Compound & Space group & Functional & Estimated Stokes shift of the Ce³⁺ emission [eV] & Estimated PL linewidth of each Ce(III) doublet component at room temperature [meV] \\
\hline
Ca₃Cl₂Se₂ & R3̄m, rhombohedral & an estimate of Ce³⁺'s light (PBEsol ΔSCF and a learned potential's force constants) & 0.19 & 166 \\